orthorhombic diantimony trioxide (Pnma) by DD-r2SCANH with spin-orbit coupling -> calculated energy gap 4.89 eV [expt.: Sb2O3 (senarmontite, Fd-3m): band gap 4.2 eV]
Heusler Co₂FeSi, +1% biaxial strain in the (001) plane by GGA-PBEsol -> ρ 7.724 g/cm3, average nearest-neighbor distance ⟨d_NN⟩ 2.416 Å, minimum first-shell coordination distance d_min of Si 2.416 Å, longest Si–neighbour distance in the first coordination sphere 2.416 Å, ε_zz (z normal to the (001) plane) -1.335 %
BiI3-type iron trichloride, two-dimensional structure, 1 layer by rVV10 (remark: not the ground state) -> energy of cleavage 0.25 J m-2
orthorhombic platinum(IV) fluoride (Fdd2) by r²SCAN -> ρ 7.07 g/cm3, energy above the lowest-energy combination of other phases -134 meV atom⁻¹, energy of cohesion 3.28 eV/atom [expt.: density 7.08 g/cm³]
beta-lithium aluminide (Fd3̄m) by GGA-PBE -> cell volume per atom 16.0 Å³/atom
CdSnSBr2 (Cmcm) by r2SCAN+rVV10 -> ΔE_f -0.84 eV/atom
tetragonal SiRuGe (P4/nmm) by r²SCAN -> c33 360.8 GPa, c44 73.15 GPa, direction-averaged Drude plasma frequency 3.480 eV, in-plane Drude plasma frequency 3.118 eV, ω_p ∥ c 4.110 eV, directionally averaged resistivity–mean free path product 24.71 10⁻¹⁶ Ω m²
orthorhombic ZnRaOSe (Cmcm) by DD-r2SCANH with spin-orbit coupling -> calculated energy gap 3.29 eV
rhombohedral SiO₂N (R3) by r²SCAN -> ρ 2.10 g/cm3, energy of cohesion 6.04 eV/atom
orthorhombic Bi₂GeO₅ (Cmc2₁) by r²SCAN -> ρ 8.09 g/cm3, energy above the lowest-energy combination of other phases 8 meV atom⁻¹, energy of cohesion 4.36 eV/atom
orthorhombic BeSbAs (Pna2₁) by r²SCAN -> ρ 4.99 g/cm3, energy above the lowest-energy combination of other phases 67 meV atom⁻¹, energy of cohesion 3.13 eV/atom
hexagonal CdNa₂Si (P6₃/mmc) by r²SCAN -> cell volume per atom 23.0 Å³/atom
hexagonal Rh₃YB₂ (P6/mmm) by linear response in r2SCAN -> λ_ep (r2SCAN) 0.75
Cs2CuCl4 (Pnma) by r²SCAN (remark: the magnetic order is undecided) -> net spin moment 0.00 μ_B/atom [expt.: Cs2CuCl4 (I4/mmm): saturation moment per atom 0.1457 μB (along c, 2 K, magnetometry)]
fluorite cadmium difluoride (Fm3̄m), -1% uniaxial strain along [001] by GGA-PBEsol -> frequency of the lowest Γ-point optical mode (negative values denote imaginary frequencies) 219.2 cm⁻¹, lattice thermal conductivity (κ_xx + κ_yy + κ_zz)/3 at 300 K 3.941 W/mK, phonon thermal conductivity perpendicular to the c-axis at 300 K 3.928 W/mK, κ_L along the c axis at 300 K 3.967 W/mK, average κ_L at 300 K (isotopically pure) 3.951 W/mK [expt.: unstrained CdF2 (Fm-3m): thermal conductivity 4.4 W/(m K) (300 K, steady-state longitudinal heat flow)]
hexagonal Fe₂MnAs₃ (P6₃/mmc) by r²SCAN -> ρ 6.91 g/cm3, energy of cohesion 3.69 eV/atom, electronic DOS g(E_F) 0.435 per eV per atom
Cs2AgP7 (P1) by r²SCAN -> net spin moment 0.00 μ_B/atom
Zn2(SO4)S (I-42d) by r²SCAN -> m_e* 0.39 m₀
tetragonal Al₅CuMoW (P4/mmm) by EAM (force field) (remark: without LO-TO splitting) -> maximum zone-center phonon frequency (no LO-TO splitting) 288 cm⁻¹
monoclinic LaBeO₄B (P2₁/c) by HSE -> calculated E_g^dir 6.75 eV
rhombohedral sodium vanadium trioxide (R3c) by r2SCAN+rVV10 -> ρ 3.84 g/cm3, energy above the lowest-energy combination of other phases 38 meV atom⁻¹, energy of cohesion 5.40 eV/atom [expt.: NaVO3 (β, metamunirite, Pnma): density 2.92 g/cm³ (calculated from unit cell, X-ray)]
monoclinic CrNaH₄ (P2₁) by a test of r2SCAN's magnetic order (no splitting calculated) -> HSE06-calculated average altermagnetic (AM) splitting of opposite-spin bands 0.000 eV
trigonal ordered Cd₀.₅Zn₀.₅S (P3m1) by r2SCAN+D3(BJ) -> ΔE_f -0.88 eV/atom
Rh2CuAl (Pmm2) by r²SCAN -> frequency of the lowest Γ-point optical mode (negative values denote imaginary frequencies) 107.2 cm⁻¹